Computed values

With PBE, we obtain for V3HfCN3 in P4mm a calculated band gap of 0.00 eV.

With G₀W₀@r2SCAN, before the exciton, we obtain for NaLiO in P4/nmm, tetragonal a calculated G0W0 band gap without excitonic effects of 6.72 eV.

Calculations on Pd₂Au in Cmcm, orthorhombic with revPBE yield an average DOS within approximately ±0.2 eV of the Fermi level of 1.182 states/eV per atom.

Calculations on KIrAs in P4/nmm with PBEsol with the coupling to phonons yield an electronic heat capacity coefficient γ_el of 6.37 mJ/(mol K²).

With HSE06, we obtain for neodymium cobaltite in R-3c, rhombohedral (remark: 4f levels left out) a calculated band gap of 2.84 eV.

With PET-OMAD-S (machine-learned potential), we obtain for magnesium metagermanate ilmenite a volume of 9.8 Å^3/atom. Experiment gives it a volume of 9.67 Å³/atom (diffraction).

Calculations on LiAu₂Cl₃ in C222₁, orthorhombic with HSE06 yield a magnetic moment per atom of 0.00 Bohr magnetons per atom.

With PBEsol, we obtain for Ga replacing Ge (Ga_Ge) (6-fold site) in ZrGe₃Si₂N₈ in Imm2, orthorhombic (substitution level 1/6) (remark: doubtful: it includes the strain energy of another functional's geometry) a substitution energy of 1.11 eV.

Calculations on TlInS2 in Fd-3m (compare: structure) with BEEF-vdW yield a BEEF-vdW formation energy of -0.495 eV atom⁻¹, a Bayesian error estimate for the energy of formation (BEEF-vdW) of 0.091 eV atom⁻¹, an uncertainty in the energy above the trial's reported lower-energy polymorph of 17 meV/atom and an ensemble fraction with E < E(lower structure reported in the trial) of 0.0 %.

With r2SCAN, we obtain for HfMoC in P3m1, trigonal (remark: doubtful) a basal-plane ρ_e-ph at 300 K of 122.1 μΩ·cm, a 300 K lattice-scattering resistivity along c of 167.9 μΩ·cm, an electron-phonon interaction constant lambda of 0.462 and an electron mean free path at 300 K of 2.741 nm.

Calculations on CsYTe₂ in R-3m, rhombohedral with r2SCAN+rVV10 yield a dimensionless Fröhlich parameter α (electrons) of 1.93, an E_b of the large electron polaron of 38.7 meV, an average energy of the polar LO modes of 20 meV and a static dielectric constant used in the polaron calculation of 11.4.

With r2SCAN+U, we obtain for CsMn₃O₆ in Cm, monoclinic a volumetric mass density of 4.17 g/cc.

Calculations on potassium ozonide in Cmcm, orthorhombic with r2SCAN yield an E_form of -0.67 eV atom⁻¹. Experiment gives KO3 (tetragonal, I4/mcm) a formation enthalpy of -261 kJ/mol, or -0.676 eV/atom.

With r2SCAN+rVV10, for the best-conducting or the mean polarisation, we obtain for TlGa2S2 in P-6m2 an E_pl of the lowest plasmon mode (best-conducting or average polarization) of 15.36 eV.

With r2SCAN+rVV10, we obtain for elpasolite cesium sodium yttrium chloride a static ε_r of 7.3.

With r2SCAN, we obtain for AuIn₂ in Fm-3m, cubic (+1% [001] uniaxial strain, lateral dimensions fixed) a ρ(300 K) of 8.3 μΩ·cm. When unstrained AuIn2 (Fm-3m) is measured, the resistivity is 6.3 μΩ cm (273 K).

With r2SCAN+rVV10, we obtain for molybdenum(VI) oxide in Cm, monoclinic a magnetic moment per atom of 0.00 Bohr magnetons per atom.

With r2SCAN, we obtain for Li₇BaZn in Pmm2, orthorhombic a volume of 24.7 Å^3/atom.

Calculations on Cs2ZrF6 in Fm-3m with GW (G₀W₀@r2SCAN) yield a calculated band gap of 11.44 eV.

Calculations on half-Heusler HfPtGe in F-43m, cubic (+1.6% strain applied along the [001] axis) with HSE06@PBE yield a calculated E_g (direct) of 1.877 eV.

With r2SCAN+U, we obtain for FeScF₆ in R-3, rhombohedral a maximum local magnetic moment of 4.12 μ_B, a magnetization of 0.00 T and a lowest energy among non-FM spin configurations, referenced to FM of -2.1 meV per magnetic atom.

With linear response in r2SCAN, we obtain for Li₂MgPb in Fm-3m, cubic a λ of 0.44.

Calculations on HfTaC in R3m, rhombohedral with LDA yield a volume of 14.4 Å^3/atom.

Calculations on LiNb2N3 in Immm with PBEsol yield an ω_ln of 24.2 meV, a defect-free London length λ_L of 51 nm, a ξ_clean of 15 nm, a superconducting gap anisotropy on the Fermi surface of 58 % and a λ_ep⟨(ħω)²⟩ of 1505 meV².

With r2SCAN+D4, we obtain for ZnZrTe in P4/nmm, tetragonal a volumetric mass density of 7.23 g/cc, a decomposition energy ΔE_d (compound minus competing phases) of 246 meV/atom and a N(E_F) of 0.83 per eV per atom.

With PBEsol, we obtain for SnGeSi₄ in I-4m2, tetragonal ((001) in-plane biaxial strain of +1.5%) a lowest zone-center optical phonon frequency (negative if imaginary) of 78.05 cm-1, a lattice thermal conductivity at 300 K, averaged over x, y and z of 29.88 W/(m·K), a phonon thermal conductivity κ_ph in the plane normal to c at 300 K of 36.65 W/(m·K) and a mean phonon thermal conductivity κ_ph at 300 K, excluding phonon-isotope scattering of 33.53 W/(m·K).

Calculations on Ru₅Rh in R32, rhombohedral with PBEsol yield a volumetric mass density of 12.62 g/cc, a mean nearest-neighbour (NN) spacing of 2.632 Å, a cell parameter a of 4.661 Å, a lattice constant c of 12.76 Å and an average Rh-site bond length (12 nearest neighbors) of 2.663 Å.

Calculations on L12 zirconium trialuminide in Pm-3m, cubic with PBEsol yield a bulk modulus of 109 GPa.

Calculations on LiRh in P-6m2, hexagonal with PBE yield an elastic shear modulus of 48 GPa and a modulus of elasticity of 125 GPa.

Calculations on BN in P63/mmc with DD-r2SCANH yield an energy by which the lowest direct gap exceeds the band gap with the DD-r2SCANH functional of 0.74 eV.

Calculations on GeSiAs₂ in P6₃/mmc, hexagonal with r2SCAN+rVV10 yield an E_form of -0.06 eV atom⁻¹.

With PBEsol, we obtain for SnGe₂O₆ in P4₂/mnm, tetragonal a volumetric mass density of 6.44 g/cc.